First-principles data

1. NiRuDy in Imma, #74: PET-OMat-S (machine-learned potential) V/N 17 Å³ per atom
2. InZrAg in P63/mmc: HSE06 V/N 21 Å³ per atom
3. RuMo2Si in Immm, #71: r2SCAN V/N 14 Å³ per atom
4. CuYOSe in P4/nmm, #129, at p = 5 GPa: r2SCAN V/N 16 Å³ per atom
5. SnAlSr in P-6m2, #187: HSE06 V/N 29 Å³ per atom
6. CaSr2Li4Sb4 in Immm, #71: r2SCAN V/N 25 Å³ per atom
7. BiIn2IrO8 in Cmmm, #65, +0.8% biaxial strain parallel to (001): SevenNet-l3i5 (machine-learned potential) V/N 13 Å³ per atom
8. Ga7Co5La in Imm2, #44: r2SCAN V/N 15 Å³ per atom
9. Ir3Nb in Pm-3m, #221, at p = 2 GPa: PBEsol V/N 15 Å³ per atom [expt.: Ir3Nb (Pm-3m) at ambient pressure: volume 14.75 Å³/atom (diffraction)]
10. AuCa2P in R-3m, #166: HSE06 V/N 27 Å³ per atom
11. NbAl3O6 in P1, #1: r2SCAN V/N 9 Å³ per atom
12. ThBa2GeO6 in P63/mmc, #194: r2SCAN V/N 16 Å³ per atom
13. W2TiZr3Si4 in Amm2, #38: PET-OMAD-S (machine-learned potential) V/N 16 Å³ per atom
14. PdMgY in P-62m, #189: r2SCAN V/N 22 Å³ per atom
15. Os2Si2TeSe in P21, #4: PBEsol V/N 17 Å³ per atom
16. CsYTe3O8 in R-3: LDA V/N 16 Å³ per atom [expt.: volume 17.48 Å³/atom (298 K, diffraction)]